First-principles data

We ran DFT (LDA) on TiAg3 (space group P4/mmm) and found that its calculated bandgap energy is 0.00 eV.
When rock-salt LuS (space group Fm-3m) (-0.75% biaxial strain in the (001) plane) is calculated with WC, the volume is 18.6 Å³/atom. As measured, unstrained LuS (Fm-3m) has a volume of 18.82 Å³/atom (diffraction).
When zinc-blende BP (space group F-43m) (-2.4% biaxial strain in the (001) plane) is calculated with PBEsol+D3(BJ), the orientationally averaged effective hole mass (harmonic average) is 0.270 m₀, the energy relative to the unstrained structure is 17.20 meV per atom and the average of the two in-plane principal stresses (tension taken as positive) is -10.41 GPa.
When RhBeAl (space group P4/nmm) is calculated with DFT-r2SCAN, the volume is 12.0 Å³/atom.
When LiO3Br (space group R3m) is calculated with PBE+D3(BJ) (remark: doubtful: it includes the strain energy of another functional's geometry), the heat of formation is -0.60 eV/atom. In the lab, LiO3Br (phase not stated) shows a formation enthalpy of -356.5 kJ/mol (single crystal).
When iron(III) vanadate (space group P-43m) is calculated with r2SCAN+U, the net magnetization is 0.00 μB/atom.
We ran r2SCAN+rVV10 on CuCrZr2Se4 (space group P-3m1) and found that its mass density is 6.63 g cm⁻³, its E_compound − E_competing phases is 144 meV per atom, its cohesion energy is 4.87 eV/atom and its DOS(EF) is 0.29 per eV per atom.
When TiTaW2 (space group P4/mmm) is calculated with DFT-PBEsol, the bulk modulus B is 236 GPa.
We ran GW (G0W0@PBE) on rock-salt BaSe (space group Fm-3m) (-2% uniaxial strain along [111]) and found that its calculated minimum direct band gap is 3.227 eV. As measured, unstrained BaSe (NaCl structure, Fm-3m) has a smallest direct gap of 3.66 eV (2 K, at X).
We ran DFT-HSE06 on LiMgAs (space group R-3m) and found that its calculated smallest valence-to-conduction band separation at the same k-point is 2.62 eV.
When Mn(OH)Cl (space group Pmn21) is calculated with r2SCAN+U+rVV10, the maximum altermagnetic spin splitting is 0.30 eV, the mean altermagnetic spin-splitting energy ⟨ΔE⟩ is 0.061 eV and the energy of the lowest non-altermagnetic order relative to the lowest altermagnetic order is 12.5 meV per magnetic atom.
We ran DD-r2SCANH with spin-orbit coupling on gallium antimonate (space group Cmmm) and found that its energy by which the lowest direct gap exceeds the band gap with the DD-r2SCANH functional is 0.00 eV.
We ran PET-OMAD-S (machine-learned potential) on tetragonal titanium dihydride and found that its C44 is 25.20 GPa, its Poisson's ratio (Hill) is 0.438, its longitudinal wave speed cL in a polycrystal is 6.404 km s⁻¹, its isotropic aggregate VS is 2.130 km s⁻¹ and its θD from elastic constants is 378.0 K.
When Ba3Fe2F10 (space group I4/mmm) is calculated with DFT-r2SCAN, the mass density is 5.07 g cm⁻³ and the cohesion energy is 5.08 eV/atom.
We ran VASP (PBEsol) on Si:Ga (N_Ga = 10^20.3 cm⁻³, T_growth = 750 °C) and found that its log₁₀ of the valence-band hole concentration in cm⁻³ is 20.30, its acceptor level above the valence band maximum is 0.0362 eV, its log10 of the compensating charge concentration in cm⁻³ is 14.37 and its supersaturation expressed as a chemical potential difference is 0.261 eV.
When gold monochloride (space group I41/amd) is calculated with DFT-HSE06, the calculated bandgap energy is 2.14 eV.
We ran DFT-PBEsol on tetragonal yttrium orthophosphate and found that its bulk modulus B is 147 GPa. As measured, it has a bulk modulus of 132 GPa (zircon, ultrasound).
We ran r2SCAN+rVV10 on CsBr2F (space group P4/mmm) and found that its bulk modulus B is 21 GPa.
When GaBAs2 (space group P-4m2) (+1.2% biaxial strain in the (001) plane) is calculated with MS2, the energy relative to the unstrained structure is 2.934 meV per atom and the average of the two in-plane principal stresses (tension taken as positive) is 2.181 GPa.
We ran DFT-r2SCAN on Hf3Ni4Os3B2 (space group R3m) and found that its net magnetization is 0.00 μB/atom.
We ran PBE+D3(BJ) on a free-standing 2D crystal of InGaSe3 (space group R3m) (number of layers: 1) and found that its energy of cleavage is 0.37 J/m2.
When TiAgAl2 (space group I-4m2) is calculated with DFT-PBEsol, the volume is 16.0 Å³/atom.
We ran HSE06@PBE on SrMg2N2 (space group P-3m1) and found that its calculated minimum direct band gap is 2.965 eV.
We ran DFT-PBE on La3Sn (space group Pm-3m) and found that its mass density is 6.92 g cm⁻³, its E_compound − E_competing phases is -16 meV per atom, its cohesion energy is 4.45 eV/atom and its DOS(EF) is 1.46 per eV per atom.
We ran G0W0@r2SCAN on Sr2FeO3 (space group Immm) (start: r²SCAN) and found that its Eg (G0W0/r2SCAN) is 1.78 eV, its smallest same-spin direct gap from G0W0 on top of r²SCAN is 1.97 eV, its energy separation between spin-up and spin-down conduction band edges from one-shot GW on r2SCAN is 0.00 eV and its valence band edge spin splitting (G0W0 on r2SCAN) is 0.00 eV.
When Pd5AgSe (space group P4/mmm) is calculated with r2SCAN+rVV10, the volume is 16.0 Å³/atom.
When KSrPt2P2 (space group P-3m1) is calculated with r2SCAN+rVV10, the mass density is 7.07 g cm⁻³, the E_compound − E_competing phases is 87 meV per atom, the cohesion energy is 4.60 eV/atom and the DOS(EF) is 0.68 per eV per atom.
When K2TiOF4 (space group P4mm) is calculated with HSE06, of the electrons alone, at long wavelengths, the optical anisotropy Δn is 0.193 and the RI is 1.468.
When Li2MgTl (space group Fm-3m) is calculated with DFT (LDA), the bulk modulus B is 35 GPa.
We ran DFT-r2SCAN on the cupric sulfide(0001) surface (space group R-3m) and found that its surface energy σ is 0.29 J/m2.
When LaNi5P3 (space group Cmcm) is calculated with PBEsol, Reuss's bound at 300 K, the PBEsol-calculated K_Reuss at 300 K is 171 GPa.
We ran PBE0 on chalcopyrite lithium gallium ditelluride and found that its calculated smallest valence-to-conduction band separation at the same k-point is 3.22 eV and its mass density is 4.61 g cm⁻³. Experiment gives LiGaTe2 (I-42d) a band gap of 2.31 eV (chalcopyrite).